According to HSE06, ZrIn6 (#225) has a computed energy gap of 0.00 eV.
According to HSE06, NaGaSiS4 (#63) has a computed energy gap of 2.97 eV.
According to r2SCAN+SOC, a CuInSn(101) slab (#131) (slab thickness = 7.3 Å) has a computed energy gap of 0.00 eV.
At the LDA level, IrAgCuGa (#216) shows a computed energy gap of 0.00 eV.
According to HSE06, RuNi2Al3 (#123) has a computed energy gap of 0.00 eV.
According to HSE06, ordered Mg0.25Zn0.75Te (#215) has a computed energy gap of 2.33 eV. When Mg0.25Zn0.75Te (alloy, F-43m) is measured, the band gap is 2.4 eV (UV-vis-NIR transmittance).
According to HSE06, Eu3Sb5O12 (#217) has a computed energy gap of 2.28 eV.
At the HSE06 level, a LaAlO3(010) slab (#15) (slab thickness = 9.8 Å) shows a computed energy gap of 4.28 eV. When bulk LaAlO3 (amorphous) is measured, the band gap is 5.6 eV.
At the HSE06 level, SrBiAsO6 (#149) shows a computed energy gap of 3.23 eV.
According to HSE06, Ti2W (#139) (+3% isotropic strain within the (001) plane) has a computed energy gap of 0.00 eV.
According to HISS+SOC, a cubic Rb3Bi(110) slab (#225) (slab thickness = 12.6 Å) (remark: doubtful: the gap is so narrow that the bands may be crossed or inverted) has a computed energy gap of 0.03 eV.
According to r2SCAN+U, BaLaTi2O6 (#123) has a computed energy gap of 0.00 eV.
At the r2SCAN level, NiAlAm3S7 (#173) shows a computed energy gap of 0.14 eV.
At the r2SCAN level, Zn3Al (#47) shows a computed energy gap of 0.00 eV.
According to HSE06+D3, Ti3Br2Cl4 (#156) has a computed energy gap of 0.89 eV.
According to HSE06@PBE, WSTe (#160) (under 1 GPa pressure) has a computed energy gap of 0.92 eV.
At the HSE06 level, Ag3Sc3ZrSe8 (#166) shows a computed energy gap of 1.58 eV.
At the DD-r2SCANH with spin-orbit coupling level, BiAl(BO3)2 (#148) shows a computed energy gap of 5.54 eV.
According to r2SCAN, LiSbO3 (Pnna) has a computed energy gap of 3.18 eV.
According to PBEsol+SOC, Co3Si (Fm-3m) has a computed energy gap of 0.00 eV. As measured, Co3Si (phase not stated) has a band gap of 0 eV (metallic, no gap).
According to HSE06, TlCeAlS4 (#11) has a computed energy gap of 1.37 eV.
At the HSE06 level, LaTiClF6 (#194) shows a computed energy gap of 3.92 eV.
According to HSE06, YAl2GaN4 (Pmm2) has a computed energy gap of 3.02 eV.
According to PBEsol, Zr5BSn3 (#193) (+1% axial strain along [1-100] at fixed cross-section) has a computed energy gap of 0.00 eV.
According to G0W0 with spin-orbit coupling, Ba2Sb2O7 (#74) has a computed energy gap of 3.38 eV.
At the DD-RSH-CAM with spin-orbit coupling level, cubic BaF2 (Fm-3m) shows a computed energy gap of 12.42 eV. Experiment gives it a band gap of 10.6 eV.
At the WC level, K2SnGeBr6 (R3) (on the lattice of Ag2SnGeBr6) shows a computed energy gap of 0.24 eV.
At the HSE12 level, Ti2PdTe3Se3 (#146) shows a computed energy gap of 0.49 eV.
According to r2SCAN+rVV10, FrPd2Cl8 (#10) has a computed energy gap of 0.00 eV.
At the HSE06 level, Ra3Y2MoO9 (P-3m1) shows a computed energy gap of 3.24 eV.
At the HSEsol level, a (001)-oriented film of Ca2CdO3 (~10 Å thick ({110} of the parent cubic lattice), outermost Ca replaced by Sr) shows a computed energy gap of 2.31 eV.
At the HSE06 level, C6H6CdN8O4 (C2/c) shows a computed energy gap of 5.77 eV.